Within PBE0@PBE, calcite-type cadmium(II) carbonate (under 12 GPa pressure) is found to have a calculated smallest valence-to-conduction band gap at the same k-point of 6.711 eV. Experimentally, LaH2 (Fm-3m) has a volume of 15.09 Å³/atom (diffraction). Within DFT-LDA, fluorite-type lanthanum dihydride (No. 225) is found to have a cell volume per atom of 14.3 Å³/atom. Within r²SCAN, K₂Mg(CO₃)₂ (dipotassium magnesium dicarbonate) (No. 166) (non-spin-polarized) is found to have a cell volume per atom of 12.0 Å³/atom. Within VASP (PBEsol with hybrid band edges), sodium-doped CuI with a dopant concentration of 10^17 cm⁻³, grown at 350 °C and anion share 0.7 is found to have a log10 of the p-type carrier density in 1/cm³ of 19.07, a thermal ionisation energy of the acceptor of 0.150 eV, a log10 of the solid solubility limit in atoms/cm³ of 17.27 and a μ − μ_sat of -0.0338 eV. Measurements on V2O5 (Pmmn) find a formation enthalpy of -373 kcal/mol, or -2.31 eV/atom (298 K). V2O5 (Pbcm) was studied in r2SCAN+rVV10, where its ΔEf equals -2.48 eV atom⁻¹. As measured, CaPd2Si2 (I4/mmm) has a = 4.22, c = 9.77 Å. Within GGA-PBEsol, CaPd₂Si₂ (No. 139) is found to have a mass density of 6.011 g/cm^3, an average nearest-neighbor distance of 2.564 Å, a unit cell dimension a of 4.168 Å, a unit-cell edge length c of 9.828 Å and an average of the 4 shortest interatomic distances from the Pd site of 2.438 Å. A sheet of Li2ReCl6 (R-3) (2 layers) was studied in MACE-MPA-0+D3(BJ) (machine-learned potential), where its cleavage energy equals 0.20 J m-2. RbFe2F6 (Pnma) was studied in r²SCAN, where its mass density equals 3.95 g/cm^3, its formation energy with respect to competing phases equals -28 meV atom⁻¹, its cohesion energy equals 4.42 eV atom⁻¹ and its DOS at EF equals 0.50 per eV per atom. Within GGA-PBEsol, C₄HfTa₃ (No. 221) is found to have an isotropic Poisson ratio (VRH) of 0.207, a longitudinal acoustic velocity (polycrystalline average) of 6.673 km/s, a polycrystalline shear wave velocity of 4.057 km/s and a θD from the mean sound velocity of 596.3 K. HgPbRh (No. 127) was studied in PBEsol, fully quasi-harmonic, where its full-QHA αV/3 at 300 K (PBEsol) equals 14.4 ×10⁻⁶ K⁻¹. Within GGA-PBEsol, AsBiCoPd (No. 25) is found to have a cell volume per atom of 17.7 Å³/atom. Within r2SCAN+rVV10, Cd₃Rb₂ (No. 147) is found to have a cell volume per atom of 48.5 Å³/atom.